| crystal | symmetry | system | theory | remark | result | lab value |
|---|---|---|---|---|---|---|
| 2H-MoS2 | P63/mmc | - | r²SCAN+rVV10 | - | bulk modulus B0 58 GPa | bulk modulus 53.4 GPa (powder, energy-dispersive synchrotron XRD in a diamond anvil cell) |
| dhcp Cu | - | - | r²SCAN | - | transverse sound velocity vt of the polycrystalline aggregate 2.426 km/s; Debye temperature from elastic constants 359.9 K | Cu (Fm-3m): transverse speed of sound 2.3 km/s (rolled); Cu (fcc, Fm-3m): Debye temperature 343 K |
| Mg(OH)2 on MoSTe | - | - | r²SCAN+rVV10 | - | E_bind 15.0 meV/Å²; interlayer distance 2.73 Å; interface dipole -0.149 eV | - |
| Li5CoN3 | C2/m | - | r²SCAN | - | calculated bandgap energy 0.57 eV | - |
| DyFe5B2 (dysprosium iron boride) | Immm | (001) surface | r²SCAN | - | surface formation energy 2.35 J/m² | - |
| TiSi4C5 | Imm2 | Ge dopant on a C site (next to 4 Si), on 1 of 25 sublattice sites | LDA | doubtful: it includes the strain energy of another functional's geometry | substitutional energy 2.98 eV | - |
| sodalite-type Mg4P6N12S | - | F dopant on a S site | r²SCAN with HSE06 band edges | - | number of unpaired spins in charge state +1 0.00; number of unpaired spins in charge state 0 1; number of unpaired spins in charge state -1 0.00; number of unpaired spins in charge state -2 1 | - |
| Sc3InO2 (scandium indium oxide) | Pmmn | (012) surface | r²SCAN | - | surface formation energy 1.21 J/m² | - |
| MgIn9Ga2 intermetallic | P4/mmm | - | r²SCAN | - | real part of the dielectric constant at a wavelength of 633 nm -44; ε″(633 nm) 17 | - |
| In7AsP6 | R3 | (11-23) surface | r²SCAN+rVV10 | - | surface formation energy 0.92 J/m² | - |
| VPt2Al4 intermetallic | R-3m | - | r²SCAN | - | density of states at the Fermi level 0.36 per eV per atom | - |
| LiNi2As2 (lithium nickel arsenide) | I4/mmm | - | HLE17 | - | density of states within about 0.2 eV of the Fermi energy 0.558 states/eV per atom | - |